Laboratory data

| composition | conventional cell volume [Å³], measured |
|---|---|
| C3H3ON2 (P-1, 36 atoms per cell, 153 K, diffraction) | 335.2 |
| Tl2Ba2Ca3Cu4O12 (tetragonal I4/mmm, I4/mmm, 46 atoms per cell) | 638.8 |
| Cr3GaN (Pm-3m, Z = 1, powder) | 58.41 |
| Ag2Cu2O3 (I41/amd, Z = 4, single crystal, single-crystal X-ray diffraction) | 372.7 |
| NiTiO3 (ilmenite, R-3, hexagonal axes, Z = 6) | 304.5 |
| H16PdC6I2N2 (C2/c, 108 atoms per cell, 100 K, diffraction) | 1171 |
| URu2Si2 (body-centred tetragonal, I4/mmm, Z = 2, 4.2 K, quoted earlier experiment) | 163 |
| Gd6FeBi2 (P-62m, Z = 1, 270 K, diffraction) | 256 |
| Nb4Fe2N (η nitride, Fd-3m, 112 atoms per cell, Nb-rich limit of homogeneity range) | 1489 |
| H4C5N2O2 (P21, 26 atoms per cell, 294 K, diffraction) | 264.5 |
| ZrS2 (hexagonal, P-3m1, Z = 1) | 67.58 |
| TbMnO3 (orthorhombic perovskite, Pnma, 20 atoms per cell, Pbnm setting) | 228.8 |
| C8H13NO2 (P21, 48 atoms per cell, 193 K, diffraction) | 427.3 |
| Ti2O3 (α-Al2O3 type, R-3c, hexagonal axes, Z = 6) | 312.6 |
| Cs2NbCl6 (K2PtCl6 type, Fm-3m, 36 atoms per cell) | 1099 |
| EuAl2Ge2 (trigonal CaAl2Si2-type, P-3m1, 5 atoms per cell, single crystal, 4 K, single-crystal neutron diffraction) | 110.5 |
| Pb7Br2F12 (P-6, 21 atoms per cell, 293 K, diffraction) | 373.6 |
| Tm2O3 (cubic, Ia-3, 80 atoms per cell) | 1171 |
| GeO2 (C4 (rutile) type, P42/mnm, 6 atoms per cell) | 55.56 |
| KMgP (P4/nmm, 6 atoms per cell) | 149.1 |
| C3H9O2N9 (P21, Z = 2, 200 K, diffraction) | 413.6 |
| PrH2 (Fm-3m, Z = 4, diffraction) | 167.9 |
| C8H6Br2CdN4 (Cmcm, 84 atoms per cell, 223 K, diffraction) | 1106 |
| Ni2Mo3N (P4132, Z = 4, synchrotron powder X-ray diffraction) | 292 |
| Cs2UNb6Cl15O3 (P-31c, 54 atoms per cell, diffraction) | 1255 |
| FeBe2 (MgZn2 type, P63/mmc, Z = 4, 68 at% Be) | 105.4 |
| NpPd3 (P63/mmc, 16 atoms per cell) | 274.9 |
| Cs2SnI6 (cubic K2PtCl6 type, Fm-3m, Z = 4, 300 K, powder XRD) | 1578 |
| TaB2 (P6/mmm, 3 atoms per cell, diffraction) | 26.7 |
| CoK6S4 (Na6ZnO4 type, P63mc, Z = 2) | 631.6 |
| C4H3O4Br (P-1, 48 atoms per cell, 299 K, diffraction) | 592 |
| MoBr3 (Pmmn, 16 atoms per cell, 298 K, diffraction) | 459.2 |